First-principles data

## CsTlCl2 (R-3m)
r2SCAN+rVV10 results
heat of formation: -1.7 eV per atom

## Sr₂MnWO₆ (C2/m, No. 12)
r2SCAN+U results
AFM–PM transition temperature T_N: 13 K
mean-field ordering temperature: 20 K
T_CW: -59 K
energy width of the spin-wave spectrum: 4.1 meV
spin-wave velocity along the fastest direction: 2.9 km/s
lowest magnon propagation speed: 1.3 km/s
experiment: Sr2MnWO6 (P21/c): Néel temperature 13 K (by magnetisation measurements, on a polycrystal), Curie-Weiss temperature -71 K

## YPt₄B (P6/mmm, No. 191)
DFT-r2SCAN results
Pt–B nearest-neighbor distance: 2.18 Å
nearest-neighbour spacing d(Pt–Pt): 2.70 Å
Y–Pt nearest-neighbor distance: 3.10 Å

## PbTcO₄I (C2/m, No. 12)
r2SCAN+rVV10 results
DOS effective mass m_d* of the conduction band: 5.4 m0
effective density of states for electrons at T = 300 K: 3.2e+20 per cm³
energy separation to the next conduction band: 0.07 eV
hole effective mass m_p*: 1.0 m0
density of states effective mass of holes: 5.0 m0
effective density of states at the valence band edge at 300 K: 2.8e+20 per cm³

## Ba₄Mg₃In₂ (C2/m, No. 12)
DFT-r2SCAN results
compression modulus: 17 GPa

## K₂CuGa₃Se₆ (C2/c, No. 15)
LAK results
calculated minimum direct band gap: 1.61 eV

## Y₂RhSb (P2₁/m, No. 11), 121Sb Mössbauer spectrum
DFT-r2SCAN results
Sb Mössbauer isomer shift with respect to InSb: 1.57 mm/s
Sb quadrupole interaction eQV_zz: 1.42 mm/s
principal EFG component V_zz at the Sb site: -3.24 ×10²¹ V/m²
EFG asymmetry parameter η at the Sb site: 0.04

## Pt₆CuSn (P4/mmm, No. 123)
DFT-r2SCAN results
plasma frequency ω_p: 4.86 eV
RMS Fermi velocity: 3.76 ×10⁵ m/s
ρλ: 8.54 ×10⁻¹⁶ Ω m²
smallest principal plasma frequency: 4.82 eV
maximum Drude plasma frequency: 4.88 eV
resistivity–mean free path product along the best axis: 8.49 ×10⁻¹⁶ Ω m²